When Cs₂RbRhCl₆ [Fm3̄m] is calculated with r2SCAN, the electron effective mass is 0.92 mₑ.
We ran r2SCAN on Y₂Fe₂Rh₂IrB₄ [Fmmm] and found that its C11 is 395 GPa, its C12 is 126 GPa, its C13 is 131 GPa, its C22 is 332 GPa, its C23 is 132 GPa and its C33 is 362 GPa.
We ran r2SCAN on alpha-Fe2O3 [R-3c] (at 10 GPa) (remark: doubtful: the run may have ended in a false, metastable or unconverged electronic or spin state) and found that its atomic volume is 8.4 Å³ per atom. As measured, Fe2O3 (R-3c) at ambient pressure has a volume of 10.04 Å³/atom (diffraction).
When Sr₂Ag₂Al [Immm] is calculated with PBEsol, the electronic density of states near the Fermi level (within about 0.2 eV) is 0.572 states/eV per atom, the G_VRH is 19.84 GPa, the VRH-averaged elastic modulus E is 51.68 GPa, the ν_VRH is 0.303, the polycrystalline longitudinal elastic wave velocity vl is 3.638 km/s and the vt (polycrystal) is 1.935 km/s.
When SrZrSi₃O₉ [P6̄c2] is calculated with HSE06, the electronic part of the relative permittivity (εel) is 2.74, the refractive index is 1.65, the Δn is 0.017, the normal-incidence reflectance below the band gap is 0.061 and the optical polarizability is 16.8 Å³ per formula unit.
We ran r2SCAN+rVV10 on C₅H₆BiCl₄N [Cc] and found that its electron effective mass at 8° from c* is 6.8 mₑ and its me* (8° from [100]) is 30 mₑ.
When a chromium-on-magnesium substitution in BaMg₅As₄ [P3̄m1] (2d (1/3, 2/3, z) with z = 0.21, growth limit where the defect's ΔHf is lowest) is calculated with r2SCAN with HSE06 band edges, the formation energy (charge +2, Fermi level at VBM) is 0.20 eV, the formation energy (charge +1, Fermi level at VBM) is 0.40 eV, the formation energy (charge 0, Fermi level at VBM) is 0.86 eV and the formation energy (charge -1, Fermi level at VBM) is 1.71 eV.
When PdTe₂O₅ [C2/c] is calculated with r2SCAN+rVV10, the 4d orbital population per Pd atom (occupied states) is 8.6, the mean energy of the filled palladium 4d states measured from the valence band edge is -1.56 eV, the 5s orbital population per Te atom (occupied states) is 1.4, the mean energy of the filled tellurium 5s states measured from the valence band edge is -9.02 eV, the 5p orbital population per Te atom (occupied states) is 1.9 and the mean energy of the filled tellurium 5p states measured from the valence band edge is -5.30 eV.
When II-Ni₄Nb₂O₉ is calculated with r2SCAN+U, the electron effective mass is 4.90 mₑ.
When NaLa₄Pd₁₅ [R3̄m] is calculated with r2SCAN, the E_form is -0.65 eV per atom.
When amorphous Si78C22 at 2.515 g/cm³ is calculated with r2SCAN+rVV10 (remark: a learned potential made the glass; this method failed its lab check; its conductivities tend to be low), the AF thermal conductivity at 100 K is 0.403 W/mK, the AF thermal conductivity at 150 K is 0.566 W/mK, the AF thermal conductivity at 200 K is 0.665 W/mK, the AF thermal conductivity at 250 K is 0.726 W/mK, the AF thermal conductivity at 400 K is 0.810 W/mK and the AF thermal conductivity at 500 K is 0.833 W/mK.
We ran r2SCAN+U+rVV10 on CsBiCuCl₆ [C2] and found that its atomic volume is 33.0 Å³ per atom.